DFT results

Formula & Symmetry & Case & Functional & Volume per atom [Å3/atom] & experimental value \\
\hline
zirconium triselenide (ZrSe$_3$) & P2$_1$/m & - & r2SCAN+rVV10 & 24.1 & volume 23.74 Å³/atom (diffraction) \\
L12 CrPt3 & Pm-3m & - & GGA-PBEsol & 14.4 & volume 14.52 Å³/atom (diffraction) \\
CHf$_2$N & Pmm2 & - & LDA & 11.5 & - \\
omega-phase titanium & - & - & OFR2 & 16.7 & Ti (P63/mmc): volume 17.66 Å³/atom (diffraction) \\
beryllium cadmium zinc phosphide BeCdZn$_2$P$_4$ & P2$_1$ & - & r²SCAN & 17.1 & - \\
MgRbSe$_3$Zr & P2$_1$/m & - & r2SCAN+rVV10 & 28.2 & - \\
MgO$_3$Zn$_2$ & Imm2 & - & GGA-PBEsol & 11.8 & - \\
ordered V$_2$In$_{0.5}$Ga$_{0.5}$ & C2/m & - & r²SCAN & 14.8 & - \\
Ag2Zn2O5 & P-3m1 & - & r²SCAN & 11.8 & - \\
Cd$_2$Pt$_3$S$_8$ & R$\bar{3}$m & - & r²SCAN & 20.6 & - \\
ordered BeS$_{0.5}$Se$_{0.5}$ & P$\bar{4}$m2 & at p = 1.5 GPa & SCAN & 15.5 & - \\
InLa$_3$Y & Cmcm & - & r²SCAN & 32.5 & - \\
half-Heusler TaFeSb & F-43m & +1.6% biaxial strain in the (111) plane & LDA & 16.8 & - \\
Cl$_3$NaNi & R$\bar{3}$ & - & HSE & 21.6 & - \\
GeLa$_5$Rh$_2$ & I4/mcm & - & r²SCAN & 27.4 & - \\
calcium titanium sulfide (CaTiS$_3$) & P1 & - & r²SCAN & 23.5 & - \\
rutile niobium dioxide & - & - & mBEEF & 11.7 & NbO2 (I41/a): volume 11.68 Å³/atom (diffraction) \\
BiO$_5$SiTi & P4/nmm & - & r2SCAN+U+rVV10 & 15.6 & - \\
AgLa$_2$Te$_4$ & P2$_1$/m & - & r2SCAN+rVV10 & 31.3 & - \\
Pt$_3$SiY$_2$ & R$\bar{3}$m & - & r2SCAN+SOC & 17.9 & - \\
Ca$_2$O$_8$P$_2$Sr & R$\bar{3}$m & - & r²SCAN & 11.8 & - \\
Cr$_2$MnO$_8$Zr & Cm & - & GGA-PBEsol & 11.7 & - \\
scandium(III) telluride (Sc$_2$Te$_3$) & Fddd & under biaxial strain of +1% in the (100) plane & MACE-MPA-0 (machine-learned potential) & 31.2 & unstrained Sc2Te3 (Fddd): volume 29.41 Å³/atom (298 K, diffraction) \\
CdNi$_4$Yb & F$\bar{4}$3m & - & r²SCAN & 13.9 & - \\